DFT results

Task: estimate the DFT-r2SCAN result for rhombohedral AuNbI₆ [#148].
Answer: density ρ 6.09 g/cm³, decomposition energy ΔEd (compound minus competing phases) 89 meV atom⁻¹ and cohesive energy 2.52 eV/atom

In the lab, SiO2 (amorphous, silica glass) at ambient pressure shows a bulk modulus of 37 GPa.
Task: estimate the DFT-PBEsol result for β-cristobalite silicon(IV) oxide [#122] (at 4 GPa).
Answer: B0 36 GPa

Task: estimate the DFT-HSE06 result for monoclinic BAsO₃ [#9].
Answer: calculated E_gap 6.07 eV

Experimentally, MgWO4 (P2/c) has a volume of 11.00 Å³/atom (diffraction).
Q: What does r²SCAN+rVV10 give for wolframite-type magnesium wolframate [#13]?
A: The mean atomic volume is 10.8 A^3/atom.

Q: What does DFT-r2SCAN give for orthorhombic Hf₂Ga₂Sn [#43]?
A: The density ρ is 10.85 g/cm³, the decomposition energy ΔEd (compound minus competing phases) is 113 meV atom⁻¹, the cohesive energy is 4.71 eV/atom and the DOS at the Fermi level is 0.22 per eV per atom.

Q: What does DFT-r2SCAN give for trigonal SrLa₃Al₈ [#156]?
A: The mean atomic volume is 22.7 A^3/atom.

Experimentally, K2LiAlF6 (high-temperature form, P3m1) has a density of 2.996 g/cm³ (single crystal, directly measured density).
Q: What does DFT-PBE give for cubic K₂LiAlF₆?
A: The density ρ is 2.95 g/cm³, the decomposition energy ΔEd (compound minus competing phases) is -19 meV atom⁻¹ and the cohesive energy is 4.57 eV/atom.

Q: What does DFT-HSE06 give for orthorhombic Li₂CuP [#63]?
A: The calculated direct gap Eg^dir is 0.90 eV and the density ρ is 3.06 g/cm³.

Q: What does r²SCAN+U give for Cs2NaMnF6 [C2/m]?
A: The density ρ is 4.42 g/cm³ and the decomposition energy ΔEd (compound minus competing phases) is -6 meV atom⁻¹.

Task: estimate the DFT-r2SCAN result for trigonal Rb₃BrF₂ [#164].
Answer: dimensionless Fröhlich parameter α (electrons) 4.25, Fröhlich polaron binding energy for electrons 119.3 meV, hole Fröhlich coupling constant α 13.06, average LO phonon energy 26 meV, high-frequency dielectric constant ε∞ used in the polaron model 2.26 and zero-frequency permittivity ε(0) used in polaron modelling 6.1

When bulk PdSeS (alloy, Pbca) is measured, the band gap is 0.65 eV.
Task: estimate the HSEsol result for the (010) surface of PdSeS [Pca21] (17.1 Å film).
Answer: calculated direct band gap 0.374 eV

Task: estimate the PET-OMat-S (machine-learned potential) result for tetragonal AlScIn₂N₄ [#119].
Answer: minimum optical phonon frequency ω_min at the Γ point (imaginary modes negative) -206.3 cm^-1